In5N2P2Sb [R3m], at 1 GPa; SevenNet-l3i5+D3(BJ) (machine-learned potential); atomic volume 22 Å^3/atom
Fe₂PuSi₂ [I4/mmm]; DFT-LDA (remark: not the ground state); density of electronic states g(E) within roughly 0.4 eV on either side of the Fermi level 2.082 states/eV per atom; largest atomic spin magnetic moment 4.444 Bohr magnetons
Ge/Si0.5Ge0.5 on Si0.5Ge0.5(001); HSE06 with spin–orbit coupling; ΔEc (Si₀.₅Ge₀.₅ relative to Ge) -0.238 eV; ΔEv (Ge relative to Si₀.₅Ge₀.₅) 0.525 eV; calculated energy gap of Ge 0.681 eV; calculated energy gap of Si₀.₅Ge₀.₅ 0.968 eV
Sr3YScO6 [R-3c]; an estimate of Ce³⁺'s light (PBEsol ΔSCF and a learned potential's force constants); predicted Stokes shift ΔS of the Ce³⁺ activator 0.20 eV; estimated FWHM of each of the two Ce³⁺ emission bands at 300 K 189 meV
α-SiZr; PET-OMAD-S (machine-learned potential); formation energy -1.0 eV per atom; vs observed: formation enthalpy -35 kcal/mol, or -0.759 eV/atom (B27 orthorhombic)
AgAl₄Au₃Ba₂ [P-4m2]; r2SCAN meta-GGA; formation energy -0.5 eV per atom
CoLaMgY₂ [P4/mmm]; r2SCAN meta-GGA; L* value 79; a* value 1; CIELAB b* (+ yellow, − blue) 4; C*ab 4
η-carbide-type Cu₃OTi₃; r2SCAN meta-GGA; zero-point volume expansion 0.55 % of volume; average atomic volume at 300 K 12.57 Å^3/atom; ρ(300 K) 6.61 g/cm^3; static bulk modulus 167 GPa; bulk modulus at 0 K 163 GPa; bulk modulus at 300 K 160 GPa; vs observed: volume 12.68 Å³/atom (diffraction)